{"compound": "Cu1 O1 Sc1 Te1", "space_group": "P4/nmm, #129", "system": "at 300 K", "method": "r2SCAN", "phonon thermal conductivity in the a direction inside one 100 nm grain [W/mK]": 2.5, "b-axis κph within one 100 nm crystallite [W/mK]": 2.5, "c-axis lattice thermal conductivity of a single 100 nm grain [W/mK]": 0.63}
{"compound": "Al1 Fe1 Ni1 Ru1", "space_group": "F-43m, #216", "method": "r2SCAN", "spectral reflectance R(λ) at 450 nm [%]": 56, "spectral reflectance R(λ) at 550 nm [%]": 55, "spectral reflectance R(λ) at 633 nm [%]": 55, "spectral reflectance R(λ) at 650 nm [%]": 55}
{"compound": "B1 ZnO", "system": "+1.8% shear strain between [110] and [001]", "method": "PBEsol", "remark": "without LO-TO splitting", "highest Γ-point phonon frequency [cm^-1]": 240, "experiment": "ZnO (P63mc): highest zone-centre phonon = 552 cm⁻¹ (the silent B1 mode, at 10 K, by inelastic neutron scattering, on a single crystal)"}
{"compound": "Ga3BiSeTe5", "space_group": "Cm", "method": "rVV10", "remark": "without LO-TO splitting", "highest Γ-point phonon frequency [cm^-1]": 214}
{"compound": "Al4 Ba1 O7", "space_group": "Pmn21, #31", "system": "oxygen self-interstitial", "method": "DD-RSH-CAM", "(+1/0) charge transition level above the VBM [eV]": 2.37, "(+1/0) charge transition level below the CBM [eV]": 6.01, "(0/-2) charge transition level above the VBM [eV]": 4.26, "(0/-2) charge transition level below the CBM [eV]": 4.12}
{"compound": "Ga2 Ni1 Ti2", "space_group": "P4/mbm, #127", "method": "r2SCAN", "Vzz at the Ti nucleus [×10²¹ V/m²]": -3.46, "EFG asymmetry parameter η at the Ti site": 0.04, "magnitude of CQ(Ti) [MHz]": 20.7, "highest ν_NQR(Ti) [MHz]": 4.43, "Vzz at the Ni nucleus [×10²¹ V/m²]": -3.09, "EFG asymmetry parameter η at the Ni site": 0.00}
{"compound": "Na1 P1 Se3", "space_group": "C2/m, #12", "method": "HSE06", "formation energy from the elements [eV per atom]": -0.5}
{"compound": "C3 Ge1 Si3 Sn1", "space_group": "R3m, #160", "method": "PBEsol", "C33 [GPa]": 329.1, "C44 [GPa]": 55.04, "Poisson's ratio νH in the Hill approximation": 0.275, "estimated Vickers hardness (empirical correlation) [GPa]": 11.29, "polycrystalline longitudinal elastic wave velocity vl [km/s]": 7.176, "transverse wave speed cT in a polycrystalline solid [km/s]": 4.001}
{"compound": "Al1 C1 Nb1", "space_group": "P4/nmm, #129", "method": "HSE06", "computed bandgap [eV]": 0.0}
{"compound": "Zn1 Zr4", "space_group": "I4/mmm, #139", "method": "r2SCAN", "ρ_calc [g cm⁻³]": 6.65, "cohesive energy per atom [eV per atom]": 4.93, "DOS at the Fermi level [per eV per atom]": 1.017}
{"compound": "Au1 Mg4 Tl1", "space_group": "I422, #97", "method": "r2SCAN", "lowest zone-centre optic mode frequency (negative when imaginary) [cm^-1]": 50.52}
{"compound": "Al1 Cu2 In1 S4", "space_group": "I-4, #82", "system": "at 300 K", "method": "r2SCAN", "phonon thermal conductivity in the a direction inside one 100 nm grain [W/mK]": 2.6, "b-axis κph within one 100 nm crystallite [W/mK]": 2.6, "c-axis lattice thermal conductivity of a single 100 nm grain [W/mK]": 2.4}
{"compound": "Al1 Mo1 Nb2", "space_group": "Immm, #71", "method": "PBEsol", "bulk elastic modulus [GPa]": 180}
{"compound": "Ga2 In6 O8 Pd1", "space_group": "Fm-3m, #225", "method": "r2SCAN", "formation energy from the elements [eV per atom]": -1.6}
{"compound": "Pd4Pt7Cu", "space_group": "P-3m1", "method": "r2SCAN", "abs(m_spin) on Pd (SOC) [μB]": 0.00, "abs(m_spin) on Pt (SOC) [μB]": 0.00, "net spin moment μS from a spin-orbit calculation [μB per formula unit]": 0.00}
{"compound": "La3Ag4Si4", "space_group": "Immm", "method": "r2SCAN", "Vzz at the Ag nucleus [×10²¹ V/m²]": -3.90, "EFG asymmetry parameter η at the Ag site": 0.38}